LuBi₂O₄I (P4/mmm, #123)
functional: PET-OMAD-S (machine-learned potential)
shear modulus (Hill average): 40.77 GPa
Young's modulus (Hill average): 100.7 GPa
elastic constant C11: 175.8 GPa
elastic constant C12: 78.40 GPa
elastic constant C13: 34.43 GPa
elastic constant C33: 51.71 GPa

cubic BP, -1.5% uniaxial strain along [110], other dimensions held
functional: PET-MAD-S 1.6 (machine-learned potential)
energy relative to the unstrained cell: 3.236 meV/atom
uniaxial stress, positive in tension: -6.084 GPa

WNiIr₂ (Pmma, #51)
functional: r²SCAN
computed band gap: 0.0 eV

LuFeO2(OH)2 (Cc)
functional: r2SCAN+U
volume: 10 Å³/atom

tetragonal YC₂ (I4/mmm, #139)
functional: r²SCAN
lowest optical phonon at the zone centre (negative if imaginary): 328.1 cm⁻¹

NaInO₂ (P6₃/mmc, #194)
functional: r²SCAN
density: 4.614 g/cm³
mean distance to the nearest neighbour: 2.135 Å
lattice constant a: 3.313 Å
lattice constant c: 12.86 Å
mean distance from the Na site to its 2 nearest neighbours: 2.110 Å

ScCu₂Si₂ (I4/mmm, #139)
functional: r2SCAN+rVV10, from the Fermi surface
mean plasma frequency: 4.57 eV

Tm6FeBi2 (P-62m)
functional: r²SCAN
remark: 4f moments left out
largest atomic moment: 2.50 μB
magnetisation: 0.04 T
size of the spin polarisation at Fermi level: 70 %
lead of parallel spins over the best other order: 27 meV per magnetic atom

TaMo2 (P-3m1)
functional: EAM (force field)
shear modulus (Hill average): 103.3 GPa
Young's modulus (Hill average): 271.8 GPa
elastic constant C11: 384.2 GPa
elastic constant C12: 174.5 GPa
elastic constant C13: 173.7 GPa
elastic constant C33: 394.3 GPa

NaTl-type LiAl
functional: r²SCAN
formation energy: -0.2 eV/atom
experiment: formation enthalpy = -13 kcal/mol (298 K)

Al₂GaN₃ (I4/mmm, #139)
functional: PET-OMAD-S (machine-learned potential)
shear modulus (Hill average): 182.9 GPa
Young's modulus (Hill average): 441.9 GPa
elastic constant C11: 556.0 GPa
elastic constant C12: 30.52 GPa
elastic constant C13: 176.3 GPa
elastic constant C33: 391.6 GPa

rock salt CaTe
functional: GGA-PBEsol
shear modulus (Hill average): 25.62 GPa
Young's modulus (Hill average): 63.53 GPa
elastic constant C11: 94.58 GPa
elastic constant C12: 13.74 GPa
elastic constant C44: 18.72 GPa

CsNaSe (P4/nmm)
functional: r2SCAN+rVV10
density: 3.96 g/cm³
energy above competing phases: -53 meV/atom
cohesive energy: 2.88 eV/atom

BeB₂C₂ (Cc, #9)
functional: HSE
computed band gap: 2.2 eV

orthorhombic SnS (Pnma, #62)
functional: r2SCAN+rVV10
exfoliation energy: 31.2 meV/Å²
exfoliation energy without the dispersion term: 15.0 meV/Å²

Co2Rh4GaGe (R-3m)
functional: r²SCAN
formation energy: -0.4 eV/atom

Sr₅Pb₃ (I4/mmm, #139)
functional: GGA-PBEsol
highest zone-centre vibration of the computed cell: 163.3 cm⁻¹

cubic K₂TeBr₆ (Fm3̄m, #225)
functional: HSE
computed least direct gap: 2.73 eV

Tl2Te3 (Cc)
functional: HSE
computed least direct gap: 1.22 eV
experiment: Tl2Te3 (C2/c): band gap = 0.7 eV (single crystal, conductivity and Hall effect)

orthorhombic BaTiO₃, +2% biaxial strain in the (010) plane
functional: GW (G0W0@PBE)
computed band gap: 3.8 eV
experiment: BaTiO3 (P4mm): band gap = 3.1 eV (undoped, approximate)

Li₂TiF₆ (P4₂/mnm, #136), metal: Li
functional: r²SCAN
reduction limit against Li: 2.14 V
capacity for Li of the first step of reduction: 153 mAh/g
oxidation limit against Li: 6.73 V
capacity for Li of the first step of oxidation: 305 mAh/g

LiRhAl₂ (Fm3̄m, #225)
functional: r²SCAN
mean ε2 of the transitions between bands from 800 to 2500 nm: 17.7
mean absorption of a small sphere in water from 700 to 1350 nm: 2.3 μm² per μm³
mean absorption of a small sphere in water from 400 to 700 nm: 32.9 μm² per μm³

LiCaIrH₆ (P3m1, #156)
functional: HSE
computed band gap: 4.8 eV

BaAu₂F₈ (I422, #97)
functional: r²SCAN
volume: 18 Å³/atom
experiment: BaAu2F8 (I-4): volume = 16.55 Å³/atom (diffraction)

Cr4Ru3Pt9 (I4/mmm)
functional: GGA-PBE
net magnetic moment: 0.5 μB/atom

LaScGe (I4/mmm)
functional: r²SCAN
largest atomic moment: 0.26 μB
magnetisation: 0.15 T
size of the spin polarisation at Fermi level: 61 %

WMo₂S₆ (Cm, #8)
functional: r2SCAN+D4
holes' least distance to the next band, among the states near their edge: 0.60 eV
hole mass in the lightest direction: 0.78 mₑ
hole mass in the heaviest direction: 0.88 mₑ
holes' distance to the next band at their edge: 0.70 eV
mean hole mass within the layers: 0.78 mₑ

SrLuCuTe₃ (Cmcm, #63)
functional: r2SCAN+rVV10
bulk modulus: 45 GPa

Pd₂GaAl₂ (P3̄m1, #164)
functional: GGA-PBE
volume: 16 Å³/atom

CaPt₃S₄(211) slab (Pm3̄n, #223)
functional: r2SCAN+rVV10
surface energy: 1.1 J/m2

SnGeF4 (P21)
functional: optB86b-vdW
density: 4.42 g/cm³
energy above competing phases: 1 meV/atom

Pt₅C₂O₂Cl₁₀ (Cm, #8)
functional: r2SCAN+D4
volume: 23 Å³/atom